{"formula": "trigonal Nb10Ge7", "sg": "P-31m, no. 162", "xc": "r2SCAN", "energy of formation [eV/atom]": -0.52}
{"formula": "orthorhombic Ho2CuB8O16", "sg": "Pbam, no. 55", "xc": "r2SCAN", "energy of formation [eV/atom]": -2.75}
{"formula": "orthorhombic BeAl2S4", "sg": "Pnma, no. 62", "xc": "r2SCAN+rVV10", "energy of formation [eV/atom]": -1.25}
{"formula": "LaAs3O9", "sg": "Cmcm", "xc": "r2SCAN", "energy of formation [eV/atom]": -1.77}
{"formula": "triclinic Li3Y2MnS6", "sg": "P-1, no. 2", "xc": "r2SCAN", "energy of formation [eV/atom]": -1.76}
{"formula": "orthorhombic Bi3FeO7", "sg": "C2221, no. 20", "xc": "r2SCAN+rVV10", "energy of formation [eV/atom]": -1.29}
{"formula": "orthorhombic IrGaSi", "sg": "Cmce, no. 64", "xc": "r2SCAN", "energy of formation [eV/atom]": -0.58}
{"formula": "triclinic TaVZr2Se8", "sg": "P-1, no. 2", "xc": "rVV10", "energy of formation [eV/atom]": -0.97}
{"formula": "orthorhombic dysprosium manganite", "sg": "Pnma, no. 62", "xc": "r2SCAN+U", "energy of formation [eV/atom]": -3.07}
{"formula": "tetragonal Sc2MgSn", "sg": "P4/mmm, no. 123", "xc": "r2SCAN", "energy of formation [eV/atom]": -0.47}
{"formula": "tetragonal ScTi2PtN", "sg": "I4/mcm, no. 140", "xc": "MS0", "energy of formation [eV/atom]": -1.40}
{"formula": "Nb4CrSi3", "sg": "I4/mcm", "xc": "r2SCAN", "energy of formation [eV/atom]": -0.64}
{"formula": "monoclinic ZrTiSe4", "sg": "P2/m, no. 10", "xc": "r2SCAN+rVV10", "remark": "doubtful: it includes the strain energy of another functional's geometry", "energy of formation [eV/atom]": -1.42}
{"formula": "1T-titanium(IV) telluride", "sg": "P-3m1, no. 164", "xc": "vdW-DF-cx", "energy of formation [eV/atom]": -0.72, "observed": "formation enthalpy -50.9 kcal/mol"}
{"formula": "tetragonal YTiAl", "sg": "P4/nmm, no. 129", "xc": "MACE-MPA-0 (machine-learned potential)", "energy of formation [eV/atom]": -0.24}
{"formula": "Bi2O2Se", "sg": "C2/c", "xc": "SevenNet-l3i5+D3(BJ) (machine-learned potential)", "energy of formation [eV/atom]": -0.97, "observed": "Bi2O2Se (I4/mmm): formation enthalpy -437.7 kJ/mol (298 K, temperature dependence of measured decomposition pressure)"}